Formula & Space group & Case & Theory & Calculated E$_{gap}$ [eV] & measured \\
\hline
LiAg$_{2}$Cl$_{4}$ & No. 74 & - & DFT-HSE06 & 0.82 & - \\
monoclinic Ga$_{2}$O$_{3}$ & - & pressure: 10 GPa & DFT-HSE06 & 4.53 & Ga2O3 (C2/m) at ambient pressure: band gap = 4.8 eV \\
Ni$_{2}$AuGa & No. 51 & (001) facet, d$_{slab}$ = 12.3 Å & DFT-r2SCAN & 0.00 & - \\
CaYIr$_{4}$ & No. 216 & +3% (001) biaxial strain, out-of-plane dimension fixed & DFT-HSE06 & 0.00 & - \\
CoTe$_{2}$ & No. 205 & - & DFT-r2SCAN & 0.00 & CoTe2 (Pnnm): band gap = 0 eV (a metal, no gap) \\
BiRu$_{2}$O$_{6}$ & No. 162 & - & DFT-HSE06 & 0.63 & - \\
TiAl$_{2}$Ge & No. 131 & - & DFT-r2SCAN & 0.00 & - \\
AgCuF$_{3}$ & No. 12 & - & r²SCAN+U & 1.72 & - \\
SrFeTa$_{2}$N$_{4}$ & No. 63 & - & DFT-HSE06 & 0.00 & - \\
AlN & No. 136 & uniaxial [110] strain of +3% & HLE16 & 4.65 & unstrained AlN (wurtzite, P63mc): band gap = 6.2 eV (300 K, direct) \\
K2MgC2O6 & R-3m & - & HSE06@PBE & 6.24 & - \\
CaMgCu$_{2}$As$_{2}$ & No. 166 & - & DFT-HSE06 & 0.32 & - \\